Calculated properties

Tm2O2S (P-3m1) by HSE06 hybrid DFT (remark: 4f levels left out) => computed minimum vertical gap between the valence and conduction bands 4.27 eV
trigonal CsF6NaPb (P312) by HSE06 hybrid DFT => computed minimum vertical gap between the valence and conduction bands 5.80 eV, computed electronic band gap Eg with SOC included 5.74 eV, computed minimum vertical band gap in the presence of SOC 5.77 eV
monoclinic Bi3S6Sb (P21/m) by HSE06 hybrid DFT => computed minimum vertical gap between the valence and conduction bands 1.74 eV
Tl2Pb2US6 (C2/m) by HSE06 hybrid DFT => computed minimum vertical gap between the valence and conduction bands 2.18 eV, computed electronic band gap Eg with SOC included 1.86 eV, computed minimum vertical band gap in the presence of SOC 1.90 eV
hexagonal beryllium telluride (P63mc) by r²SCAN+rVV10 => computed minimum vertical gap between the valence and conduction bands 3.39 eV; vs experiment: BeTe (F-43m): smallest direct gap = 4.1 eV (298 K)
monoclinic AsF4OTl (P21/c) by r2SCAN meta-GGA => computed minimum vertical gap between the valence and conduction bands 5.01 eV, computed electronic band gap Eg with SOC included 4.81 eV
tetragonal S12A7 (I-4) by HSE06 hybrid DFT => computed minimum vertical gap between the valence and conduction bands 2.84 eV, computed electronic band gap Eg with SOC included 2.83 eV
ilmenite-type zinc metagermanate by HSE06 hybrid DFT => computed minimum vertical gap between the valence and conduction bands 4.64 eV, computed electronic band gap Eg with SOC included 4.45 eV, mass density 6.25 g/cm^3, formation energy with respect to competing phases 37 meV per atom
NaAuS4O14 (P21/c) by HSE06 hybrid DFT => computed minimum vertical gap between the valence and conduction bands 3.67 eV, computed electronic band gap Eg with SOC included 3.72 eV, computed minimum vertical band gap in the presence of SOC 3.72 eV
tetragonal Ag2O5S2Sc2Sr3 (I4/mmm) by HSE06 hybrid DFT => computed minimum vertical gap between the valence and conduction bands 2.52 eV, computed electronic band gap Eg with SOC included 2.51 eV
triclinic Bi2O21S6 (P-1) by r²SCANh => computed minimum vertical gap between the valence and conduction bands 5.88 eV, computed electronic band gap Eg with SOC included 4.67 eV, mass density 4.03 g/cm^3, formation energy with respect to competing phases -41 meV per atom
orthorhombic Cs3HI2 (Amm2) by HSE06 hybrid DFT => computed minimum vertical gap between the valence and conduction bands 3.98 eV
α-PbO2-type SnO2 (Pbcn) by HSE06 hybrid DFT => computed minimum vertical gap between the valence and conduction bands 3.21 eV, computed electronic band gap Eg with SOC included 3.22 eV; vs experiment: SnO2 (Pbcn): band gap = 3.74 eV (film, optical transmission)
BaY2F8 (I222) by HSE06 hybrid DFT => computed minimum vertical gap between the valence and conduction bands 8.74 eV
rhombohedral Ba2NdO6Sb (R-3) by r2SCAN meta-GGA (remark: 4f levels left out) => computed minimum vertical gap between the valence and conduction bands 4.82 eV, computed electronic band gap Eg with SOC included 4.80 eV, computed minimum vertical band gap in the presence of SOC 4.82 eV
orthorhombic FH5In3O8Tl (Pmn21) by HSE06+D3 => computed minimum vertical gap between the valence and conduction bands 2.32 eV, computed electronic band gap Eg with SOC included 2.31 eV, mass density 6.48 g/cm^3, formation energy with respect to competing phases 13 meV per atom
MoN2 (P63/mmc) by HSE06 hybrid DFT => computed minimum vertical gap between the valence and conduction bands 1.58 eV, computed electronic band gap Eg with SOC included 1.51 eV, computed minimum vertical band gap in the presence of SOC 1.51 eV
monoclinic Ge2P2S6 (P21/c) by HSE06 hybrid DFT => computed minimum vertical gap between the valence and conduction bands 2.80 eV, computed electronic band gap Eg with SOC included 2.79 eV
Rb3NaCe3S8 (R-3m) by r²SCAN+rVV10 => computed minimum vertical gap between the valence and conduction bands 1.14 eV
triclinic C8H16F4O2Te (P-1) by r²SCAN+rVV10 => computed minimum vertical gap between the valence and conduction bands 4.83 eV, computed electronic band gap Eg with SOC included 4.63 eV
zinc-blende cadmium sulfide by GW (G0W0 from r²SCAN) => computed minimum vertical gap between the valence and conduction bands 2.37 eV, QP renormalization factor Z_VBM 0.76, quasiparticle residue at the bottom of the conduction band 0.80, computed electronic band gap Eg with SOC included 2.35 eV, computed minimum vertical band gap in the presence of SOC 2.35 eV; vs experiment: band gap = 2.5 eV (β, zincblende), band gap = 2.4 eV (sphalerite)
Na2ZnNiO4 (P2/c) by HSE06 hybrid DFT => computed minimum vertical gap between the valence and conduction bands 2.65 eV
tetragonal Ba2CuF6 (I4/mmm) by HSE06 hybrid DFT => computed minimum vertical gap between the valence and conduction bands 4.36 eV
hexagonal InKSe (P63mc) by HSE06 hybrid DFT => computed minimum vertical gap between the valence and conduction bands 1.95 eV, computed electronic band gap Eg with SOC included 1.82 eV
monoclinic AlSe3Y (P21/c) by HSE06 hybrid DFT => computed minimum vertical gap between the valence and conduction bands 2.67 eV
sillenite-type Bi12O20Ti by B3LYP => computed minimum vertical gap between the valence and conduction bands 4.38 eV
orthorhombic B3H12KN2 (Cmcm) by HSE06 hybrid DFT => computed minimum vertical gap between the valence and conduction bands 6.72 eV, computed electronic band gap Eg with SOC included 6.72 eV
cubic H6K3Re (Fm-3m) by HSE06 hybrid DFT => computed minimum vertical gap between the valence and conduction bands 1.52 eV
monoclinic As2S2Te (P21/c) by HSE06 hybrid DFT => computed minimum vertical gap between the valence and conduction bands 2.10 eV
triclinic C18H14O2 (P-1) by HSE06 hybrid DFT => computed minimum vertical gap between the valence and conduction bands 2.85 eV, computed electronic band gap Eg with SOC included 2.79 eV
LiCoP2O7 (P1) by HSE06 hybrid DFT => computed minimum vertical gap between the valence and conduction bands 2.99 eV
double perovskite calcium orthotellurate by HSE06 hybrid DFT => computed minimum vertical gap between the valence and conduction bands 5.88 eV, computed electronic band gap Eg with SOC included 5.59 eV